Calculated properties

crystal & space group & system & functional & remark & result & experimental value \\
\hline
Zn7P & Fm-3m & on the lattice of Cu7P & LDA (VWN) & - & electronic DOS in a window of about ±0.2 eV centered on the Fermi energy 0.261 states/eV per atom & - \\
cubic Ba3 Ga1 O1 & No. 221 & same cell size and shape as Ca$_3$GaO & optB88-vdW & - & electronic DOS in a window of about ±0.2 eV centered on the Fermi energy 0.758 states/eV per atom & - \\
orthorhombic As3 B3 Ga2 Sb2 & No. 44 & same cell size and shape as Al$_2$B$_3$As$_3$Sb$_2$ & r²SCAN & - & electronic DOS in a window of about ±0.2 eV centered on the Fermi energy 0.043 states/eV per atom & - \\
rhombohedral ordered Sn$_{1.5}$Si$_{0.5}$C$_3$ & No. 160 & - & r²SCAN & - & electronic DOS in a window of about ±0.2 eV centered on the Fermi energy 0.077 states/eV per atom & - \\
trigonal Co1 H6 K2 Mg1 & No. 164 & pressure: 2.5 GPa & r²SCAN & - & electronic DOS in a window of about ±0.2 eV centered on the Fermi energy 0.292 states/eV per atom & - \\
orthorhombic B2 Ru3 Si2 & No. 65 & - & DFT-LDA & - & electronic DOS in a window of about ±0.2 eV centered on the Fermi energy 0.317 states/eV per atom & - \\
Co2HfSi2 & I4/mmm & +2% biaxial strain in the (110) plane & r²SCAN & - & electronic DOS in a window of about ±0.2 eV centered on the Fermi energy 0.433 states/eV per atom; strain energy 13.94 meV atom⁻¹; mean biaxial stress (tension positive) 8.287 GPa & - \\
cubic Cs2 F6 Na1 Zn1 & No. 225 & - & HSE & doubtful: the average over energy may be far from the value at the Fermi level itself, and can even change the other way & electronic DOS in a window of about ±0.2 eV centered on the Fermi energy 0.773 states/eV per atom & - \\
orthorhombic Al2 Co1 Pd6 & No. 69 & - & DFT-LDA & not the ground state & electronic DOS in a window of about ±0.2 eV centered on the Fermi energy 0.987 states/eV per atom; spin polarization near E$_F$ -62.67 %; maximum local spin moment 1.670 μB & - \\
tetragonal Ag1 As3 Au4 Ba2 & No. 115 & - & HSE & - & electronic DOS in a window of about ±0.2 eV centered on the Fermi energy 0.237 states/eV per atom & - \\
TaW2B6 & R-3m & - & WC & - & electronic DOS in a window of about ±0.2 eV centered on the Fermi energy 0.302 states/eV per atom & - \\
orthorhombic Cr1 Rh1 & No. 51 & - & r²SCAN & - & electronic DOS in a window of about ±0.2 eV centered on the Fermi energy 1.016 states/eV per atom; average electron speed at the Fermi level 3.543 10⁵ m/s & - \\
monoclinic As1 Te2 & No. 12 & - & rVV10 & - & electronic DOS in a window of about ±0.2 eV centered on the Fermi energy 0.454 states/eV per atom & - \\
hcp nickel & - & applied [0001]–[1$\bar{1}$00] shear of +1.5% & r2SCAN+SOC & - & electronic DOS in a window of about ±0.2 eV centered on the Fermi energy 1.513 states/eV per atom; maximum local spin moment 0.718 μB; maximum absolute local orbital moment 0.053 μB & unstrained Ni (Fm-3m): ordered moment = 0.62 μB (for Ni, neutron scattering) \\
tetragonal Al4 Co2 Fe1 & No. 139 & - & WC & - & electronic DOS in a window of about ±0.2 eV centered on the Fermi energy 0.458 states/eV per atom; maximum local spin moment 0.000 μB & - \\
Rh2Mg3 & P-3m1 & - & DFT-LDA & - & electronic DOS in a window of about ±0.2 eV centered on the Fermi energy 0.376 states/eV per atom & - \\
orthorhombic Ge1 Si2 Ta1 W2 & No. 38 & pressure: 5 GPa & HSEsol & - & electronic DOS in a window of about ±0.2 eV centered on the Fermi energy 0.439 states/eV per atom & - \\
tetragonal ordered RhIn$_{0.2}$Al$_{0.8}$ & No. 123 & - & BEEF-vdW & - & electronic DOS in a window of about ±0.2 eV centered on the Fermi energy 0.277 states/eV per atom & - \\
orthorhombic C1 N1 Ti2 & No. 58 & - & LDA (VWN) & - & electronic DOS in a window of about ±0.2 eV centered on the Fermi energy 0.447 states/eV per atom & - \\
YRu2P2 & I4/mmm & - & rSCAN & - & electronic DOS in a window of about ±0.2 eV centered on the Fermi energy 0.349 states/eV per atom & - \\
TiPdGeSi & Pmn21 & - & HSE & - & electronic DOS in a window of about ±0.2 eV centered on the Fermi energy 0.349 states/eV per atom; Voigt–Reuss–Hill shear modulus 59.76 GPa; E$_{VRH}$ 156.2 GPa; ν (Hill average) 0.307; v$_L$ (polycrystal) 5.680 km s⁻¹; polycrystalline shear wave velocity 2.998 km s⁻¹ & - \\
Mo2Ni & I4/mcm & +1.6% biaxial strain in the (001) plane & rSCAN & - & electronic DOS in a window of about ±0.2 eV centered on the Fermi energy 1.024 states/eV per atom & - \\
B2 NiMn & - & - & r2SCAN+SOC & - & electronic DOS in a window of about ±0.2 eV centered on the Fermi energy 0.536 states/eV per atom; maximum local spin moment 3.855 μB; maximum absolute local orbital moment 0.047 μB & - \\
hexagonal Nb1 Ni3 & No. 194 & - & HSE & - & electronic DOS in a window of about ±0.2 eV centered on the Fermi energy 0.374 states/eV per atom & - \\
trigonal Cd2 Pb1 Se1 Te2 & No. 156 & - & r2SCAN+rVV10 & - & electronic DOS in a window of about ±0.2 eV centered on the Fermi energy 0.070 states/eV per atom & - \\
tetragonal Ca2 Ga3 Ir4 Zn1 & No. 115 & - & GGA-PBEsol & - & electronic DOS in a window of about ±0.2 eV centered on the Fermi energy 0.344 states/eV per atom & - \\
monoclinic Ag1 Bi2 Hf1 Te4 & No. 10 & pressure: 2 GPa & GGA-PBEsol & - & electronic DOS in a window of about ±0.2 eV centered on the Fermi energy 0.814 states/eV per atom & - \\
tetragonal Ru1 Ta4 & No. 87 & (100) face, 3.6 Å thick film & r²SCAN & - & electronic DOS in a window of about ±0.2 eV centered on the Fermi energy 0.956 states/eV per atom & - \\
tetragonal Co1 Zn5 Zr1 & No. 123 & - & GGA-PBEsol & - & electronic DOS in a window of about ±0.2 eV centered on the Fermi energy 0.690 states/eV per atom & - \\
rhombohedral C1 Ge1 Si8 & No. 160 & -4.5% [11$\bar{2}$0] uniaxial strain & GGA-PBEsol & - & electronic DOS in a window of about ±0.2 eV centered on the Fermi energy 0.117 states/eV per atom; strain energy 16.46 meV atom⁻¹; uniaxial stress σ (positive in tension) -6.422 GPa & - \\
Ti3Rh2Pt2 & C2/m & (001) surface, 6.3 Å film & GGA-PBEsol & - & electronic DOS in a window of about ±0.2 eV centered on the Fermi energy 0.804 states/eV per atom & - \\
orthorhombic Au2 Cu3 & No. 71 & (110) face, 8.6 Å thick film & HSE & - & electronic DOS in a window of about ±0.2 eV centered on the Fermi energy 0.271 states/eV per atom & - \\